Computed values

| Compound | Space group | Case | Theory | Calculated band-gap energy [eV] | measured |
|---|---|---|---|---|---|
| La4NiB14 | P4/mnc | - | r2SCAN meta-GGA | 0.00 | - |
| Ag<sub>6</sub>Sn<sub>5</sub>Sr<sub>3</sub> | Immm, No. 71 | - | r2SCAN+rVV10 | 0.00 | - |
| GeLa<sub>3</sub>N | P4/mbm, No. 127 | - | DFT (PBEsol) | 0.00 | - |
| BaSnHgO2Cl2 | Cm | on the lattice of SnPbHgO2Cl2 | DD-r2SCANH | 4.07 | - |
| Al<sub>2</sub>GaInN<sub>4</sub> | R-3m, No. 166 | +2% biaxial strain in the (0001) plane, other dimensions held | revTPSS | 1.96 | - |
| GaLa<sub>2</sub>Ni | Amm2, No. 38 | on the lattice of La2PtGa | r2SCAN meta-GGA | 0.00 | - |
| scheelite-type O<sub>4</sub>SiZr | - | - | HSE06 hybrid DFT | 6.00 | O4SiZr (I41/amd): band gap 7.1 eV (estimate from synchrotron-excited luminescence spectra) |
| MoNa<sub>4</sub>O<sub>8</sub>Y<sub>3</sub> | R-3m, No. 166 | - | HSE06 hybrid DFT | 3.29 | - |
| CRh<sub>2</sub>RuY | P4/mmm, No. 123 | - | WC | 0.00 | - |
| α-Sn | - | - | r2SCAN meta-GGA | 0.00 | band gap 0.0 eV (α, 0 K) |
| Cd3Zn2Te5 | Imm2 | - | rev-vdW-DF2 | 0.64 | Zn0.40Cd0.60Te (alloy, F-43m): band gap 1.84 eV (film, 4.5 K, exciton photoluminescence plus binding energy) |
| FeInLi<sub>2</sub>O<sub>14</sub>P<sub>4</sub> | P1, No. 1 | - | HSE06 hybrid DFT | 4.25 | - |